AlNaSi (P4/nmm) / PET-OMAD-S (machine-learned potential) / volume per atom: 21 Å^3/atom; vs experiment: volume 21.03 Å³/atom (diffraction)
Cr3F8 (C2/m) / r2SCAN+U / formation energy per atom: -2.9 eV per atom
C2CdInLa6 (P4/mmm), +2.4% biaxial strain in the (110) plane, other dimensions held / MACE-MPA-0 (machine-learned potential) / E_strained − E_unstrained: 10.69 meV per atom / half-trace of the in-plane stress tensor (compression negative): 2.447 GPa
Br2Cl3Cs3V (Cmcm) / r2SCAN+U / density: 3.75 g/cc / decomposition energy ΔEd (compound minus competing phases): 46 meV per atom
AlNaNi2O6 (P2/m) / r2SCAN+rVV10 / density: 4.07 g/cc / cohesive energy of the solid: 4.91 eV per atom
Bi3Cs6Ga (P2_1/m) / r2SCAN+rVV10 / calculated Eg: 0.5 eV
As4IKO6 (P6/mmm) / r2SCAN meta-GGA / lowest Γ-point phonon frequency excluding acoustic modes (imaginary reported as negative): 41.40 cm⁻¹
AlCGd3 (Pm-3m) / r2SCAN meta-GGA / maximum local magnetic moment: 7.00 μ_B / net magnetization: 0.00 T / absolute value of the spin polarization at EF: 0.0 % / energy gain of the FM state over the most stable alternative spin configuration: -14 meV per magnetic atom
NaO4V2 (C2/m) / r2SCAN meta-GGA / density: 3.85 g/cc / decomposition energy ΔEd (compound minus competing phases): 45 meV per atom / cohesive energy of the solid: 5.63 eV per atom / Fermi-level density of states: 0.18 per eV per atom
AsMo2PTe2 (P6_3mc), no spin / r2SCAN+D4 / calculated Eg: 0.8 eV
MnNPTh (P4/nmm) / r2SCAN meta-GGA / density: 7.65 g/cc / cohesive energy of the solid: 5.81 eV per atom
Al2LaO6Y (I-42m), +1.6% uniaxial strain along [100] / PBE+rVV10L / calculated minimum direct energy gap: 3.692 eV
Tm2Ir9B6 (P6/mmm) / r2SCAN, Reuss's bound at 300 K / bulk modulus (Reuss bound) at 300 K calculated with r²SCAN: 250.8 GPa
c-BN, at 16 GPa / GW (G0W0@PBE) / calculated Eg: 6.2 eV; vs experiment: BN (cubic (zincblende), F-43m) at ambient pressure: band gap 6.0 eV (indirect)
I6Mg2Th (P3m1) / r2SCAN+rVV10 / volume per atom: 35 Å^3/atom
Ga4NbNi4 (P6_3/mmc) / DFT (PBEsol) / direction-averaged CLTE (PBEsol, full QHA, T = 300 K): 12.1 ppm/°C / PBEsol thermal expansion mode cancellation ratio −α_neg/α_pos at 300 K: 0.0 % / B(0 K)·[αV(300 K)/3]² calculated with PBEsol: 20.6 J/(m³ K²)
F7ISbTa (P2_1) / HSE06 hybrid DFT / calculated direct gap Eg^dir: 4.42 eV
ordered W0.5Mo0.5O2 (Cm), freestanding sheet, 3 layers / r2SCAN+D3(BJ) / cleavage energy: 0.5 J/m^2
ordered Ta0.5Nb0.5C (P4/nmm), 2 + 2 superlattice / WC / density of states N(E) averaged over approximately EF ± 0.4 eV: 0.342 states/eV per atom
LiLa2HO3 (Immm) / r2SCAN+rVV10 / volume per atom: 12 Å^3/atom
OsZr3 (Fm-3m) / DFT (PBE) / density: 9.88 g/cc / decomposition energy ΔEd (compound minus competing phases): 132 meV per atom / cohesive energy of the solid: 6.90 eV per atom / Fermi-level density of states: 1.38 per eV per atom
ClF4K2La (P4/mmm) / r2SCAN+rVV10, fully quasi-harmonic / orientationally averaged coefficient of linear thermal expansion αL at 300 K from fully quasiharmonic r²SCAN calculations: 30.4 ppm/°C
ordered SnSTe0.5Se0.5 (P3m1) / PBE+D3(BJ) / density of states N(E) averaged over approximately EF ± 0.4 eV: 0.262 states/eV per atom
O6PtSeSr2 (C2/m) / DFT (PBEsol) / static dielectric constant κ: 11